{"compound": "NpSn2F8", "space_group": "C2/m", "method": "r²SCAN+rVV10", "magnetic polarization J [T]": 0.22}
{"compound": "monoclinic Na2Zn3(SeO3)4", "space_group": "C2/c, No. 15", "method": "DFT (r2SCAN)", "formation energy [eV/atom]": -1.31}
{"compound": "F-43m BeTe(110) on R-3m CuInO2(11-20)", "method": "r²SCAN+rVV10", "ideal work of separation (W_sep) [J m-2]": 1.02, "closest atomic contact across the interface [Å]": 1.51, "dipole-induced potential shift at the interface [eV]": 0.77}
{"compound": "orthorhombic Cs2CrO4", "space_group": "Pnma, No. 62", "method": "DFT (r2SCAN)", "maximum polar-mode LO frequency ωLO [cm^-1]": 961}
{"compound": "triclinic ZnGa3ON3", "space_group": "P1, No. 1", "system": "V_Ga, Wyckoff site 1a, x = 0.5, y = 0.0, z = 0.51", "method": "r²SCAN with HSE06 band edges", "remark": "further charges may be stable", "(−2/−1) charge transition level above the VBM [eV]": 2.08, "(−2/−1) charge transition level below the CBM [eV]": 0.53}
{"compound": "hexagonal YGaO3", "space_group": "P6_3cm, No. 185", "method": "DFT (r2SCAN)", "bulk modulus [GPa]": 174}
{"compound": "monoclinic ZrSiP2", "space_group": "Pm, No. 6", "method": "DFT (r2SCAN)", "imaginary part of the interband dielectric function at 0.5 eV": 18, "imaginary part of the interband dielectric function at 0.75 eV": 16, "imaginary part of the interband dielectric function at 1 eV": 15, "imaginary part of the interband dielectric function at 1.25 eV": 16, "imaginary part of the interband dielectric function at 1.5 eV": 20, "imaginary part of the interband dielectric function at 2 eV": 12}
{"compound": "monoclinic C7H7FN2S", "space_group": "P2_1/c, No. 14", "method": "r²SCAN+rVV10", "conduction-band effective mass along b [m_e]": 2.5, "me* along c [m_e]": 4.0, "me* (⊥ bc) [m_e]": 29}
{"compound": "GaAl5", "space_group": "P-3m1", "method": "DFT (r2SCAN)", "ħω_p (intraband, unscreened) [eV]": 11.39, "lowest plasmon energy ħω_pl [eV]": 15.39, "Q_LSP (−ε′/ε″) at 633 nm": 1.9, "solar absorptivity of the opaque material [%]": 9, "fraction of daylight transmitted by a 10-nm-thick film [%]": 7, "spectral width of the indefinite-permittivity range [eV]": 0.00}
{"compound": "As35Se65 glass", "method": "r²SCAN+rVV10", "remark": "a learned potential made the glass; its conductivities tend to be high", "amorphous limit of thermal conductivity (Cahill–Pohl) at room temperature [W m⁻¹ K⁻¹]": 0.26, "high-temperature k_min from the Cahill model [W m⁻¹ K⁻¹]": 0.26, "longitudinal sound velocity [km s⁻¹]": 2.17, "transverse sound velocity vt [km s⁻¹]": 1.14}
{"compound": "LiPuSnCl6", "space_group": "P-31c", "method": "r²SCAN+U", "V/N [Å3/atom]": 27.4}
{"compound": "tetragonal Sc5Co4Si10", "space_group": "P4/mbm, No. 127", "method": "DFT (r2SCAN)", "electric field gradient Vzz at Co [×10²¹ V/m²]": 2.36, "ηQ(Co)": 0.08, "magnitude of e²qQ/h at the Co site [MHz]": 24.0, "highest pure quadrupole resonance frequency of cobalt [MHz]": 5.14}
{"compound": "tetragonal Nb5Ge3", "space_group": "I4/mcm, No. 140", "method": "DFT (r2SCAN)", "temperature coefficient of resistivity at room temperature [% per K]": 0.37, "electrical resistivity at 77 K [μΩ cm]": 4.5, "8 nm wire resistivity at room temperature along the best of three axes [μΩ cm]": 51, "current-weighted carrier mean free path ℓ (300 K) [nm]": 5.5, "transport relaxation time τtr (Drude model, 300 K) [fs]": 10, "electronic thermal conductivity from the Wiedemann–Franz law at room temperature [W m⁻¹ K⁻¹]": 21}
{"compound": "Ba2Ta2O7", "space_group": "Imma", "system": "electrons", "method": "HSE06 with spin–orbit coupling", "Seebeck coefficient at 900 K and a carrier concentration of 1e+18 cm⁻³ [μV K⁻¹]": -631, "Seebeck coefficient at 900 K and a carrier concentration of 1e+19 cm⁻³ [μV K⁻¹]": -434, "Seebeck coefficient at 900 K and a carrier concentration of 1e+20 cm⁻³ [μV K⁻¹]": -248, "Seebeck coefficient at 900 K and a carrier concentration of 1e+21 cm⁻³ [μV K⁻¹]": -103}
{"compound": "β′-LiNiPO4", "method": "hybrid DFT (HSE06)", "calculated E_gap [eV]": 5.07, "observed": "LiNiPO4 (Pnma): optical gap = 5.1 eV (powder, main absorption edge in diffuse reflectance)"}
{"compound": "orthorhombic Li6MgIn2", "space_group": "Pnnm, No. 58", "method": "DFT (r2SCAN)", "transport spin polarization (negative if minority spins dominate) [%]": 0.00, "min. plasma freq. over all directions [eV]": 3.99, "highest Drude plasma frequency along any direction [eV]": 5.62, "ρλ product [10⁻¹⁶ Ω m²]": 16.1, "resistivity × electron MFP, best axis [10⁻¹⁶ Ω m²]": 12.5, "resistivity scaling figure of merit ρ0 × λ (worst axis) [10⁻¹⁶ Ω m²]": 20.3}
{"compound": "hexagonal WMoTe2S2", "space_group": "P-6m2, No. 187", "system": "for T = 300 K", "method": "r²SCAN+rVV10", "frequency at which the normalised accumulated lattice thermal conductivity for 100 nm crystallites reaches 50% [cm^-1]": 90, "frequency at which the normalised accumulated lattice thermal conductivity for 100 nm crystallites reaches 90% [cm^-1]": 134}
{"compound": "anti-Ruddlesden-Popper Ba4Bi2O", "method": "HSE06 with spin–orbit coupling", "thermopower S (undoped, T = 300 K) [μV K⁻¹]": 77, "thermopower S (undoped, T = 600 K) [μV K⁻¹]": 36, "thermopower S (undoped, T = 900 K) [μV K⁻¹]": 12}
{"compound": "hexagonal Nb4ZnC2Sb", "space_group": "P-6m2, No. 187", "method": "DFT (r2SCAN)", "real relative permittivity (n² − k²) at 633 nm": -0.79, "ε2 at 633 nm": 22}
{"compound": "tetragonal AgGaAt4", "space_group": "I-4, No. 82", "method": "r²SCAN+rVV10", "CBM effective mass [m_e]": 0.26}
{"compound": "glassy Fe78B16C6", "method": "DFT (r2SCAN)", "remark": "a learned potential made the glass", "density [g/cm3]": 7.311, "average CN": 12.13, "bond length averaged over all bonds [Å]": 2.471, "ΔE_form [eV/atom]": 0.079}
{"compound": "rhombohedral CsZn2(BO3)Cl2", "space_group": "R32, No. 155", "method": "DFT (r2SCAN)", "averaged Cs self-IFC [N/m]": 29, "averaged Zn self-IFC [N/m]": 179, "averaged B self-IFC [N/m]": 628, "averaged O self-IFC [N/m]": 351, "averaged Cl self-IFC [N/m]": 56}
{"compound": "orthorhombic Ta4AlC2", "space_group": "Cmcm, No. 63", "method": "DFT (r2SCAN)", "partial DOS of Ta 5d states at EF per eV and Ta atom": 0.51, "partial DOS of Al 3p states at EF per eV and Al atom": 0.12, "partial DOS of C 2p states at EF per eV and C atom": 0.082}
{"compound": "tetragonal La4Ag3Au", "space_group": "P4/mmm, No. 123", "method": "DFT (r2SCAN)", "plasma frequency ωp [eV]": 4.68, "√⟨v_F²⟩ [×10⁵ m/s]": 5.63, "ρ0λ product [×10⁻¹⁶ Ω m²]": 13.3, "ωp,min [eV]": 4.17, "maximum Drude plasma frequency [eV]": 4.92, "ρλ along the most favorable axis [×10⁻¹⁶ Ω m²]": 12.0}
{"compound": "monoclinic CsRbThGeS4", "space_group": "P2/m, No. 10", "method": "DFT-PBEsol", "wavenumber of the lowest-lying optical phonon at the Brillouin zone centre (negative if imaginary) [cm^-1]": -80.48, "mean high-frequency relative permittivity": 6.199, "static refractive index n(0) averaged over directions": 2.490}
{"compound": "orthorhombic ZnGeN2", "system": "Li_Zn", "method": "r²SCAN with HSE06 band edges", "remark": "further charges may be stable", "(−1/0) charge transition level above the VBM [eV]": 0.43, "(−1/0) charge transition level below the CBM [eV]": 2.82}
{"compound": "trigonal CsMgMoCl6", "space_group": "P312, No. 149", "method": "hybrid DFT (HSE06)", "calculated minimum direct band gap [eV]": 4.12}
{"compound": "monoclinic Cu3(PO4)2·H2O", "space_group": "C2/c, No. 15", "method": "DFT (r2SCAN)", "V/N [Å3/atom]": 10.2, "observed": "volume = 10.33 Å³/atom (diffraction)"}
{"compound": "orthorhombic Sr2YGaS5", "space_group": "Cmc2_1, No. 36", "method": "DFT (r2SCAN)", "stiffness coefficient c11 [GPa]": 119, "stiffness coefficient c12 [GPa]": 28.4, "stiffness coefficient c13 [GPa]": 29.5, "stiffness coefficient c22 [GPa]": 64.3, "stiffness coefficient c23 [GPa]": 40.0, "stiffness coefficient c33 [GPa]": 68.2}
{"compound": "Ca3Ni4Cu4", "space_group": "I-43m", "method": "DFT (r2SCAN)", "electric field gradient Vzz at Ca [×10²¹ V/m²]": -3.52, "ηQ(Ca)": 0.00, "magnitude of e²qQ/h at the Ca site [MHz]": 3.47, "highest pure quadrupole resonance frequency of calcium [MHz]": 0.744, "electric field gradient Vzz at Ni [×10²¹ V/m²]": -1.12, "ηQ(Ni)": 0.00}
{"compound": "orthorhombic P2S3", "space_group": "Pmn2_1, No. 31", "system": "2D sheet, 2L", "method": "HSE06+D3", "energy of cleavage [J m-2]": 0.15}
{"compound": "rhombohedral Eu2BN2Br", "space_group": "R-3m, No. 166", "method": "PBEsol+U", "electronic part of the relative permittivity (εel)": 4.24, "ionic contribution to the dielectric constant": 4.47, "refractive index (RI)": 2.06, "double refraction": 0.074, "sub-bandgap reflectance": 0.120, "electronic contribution to the polarizability [Å³ per formula unit]": 15.4}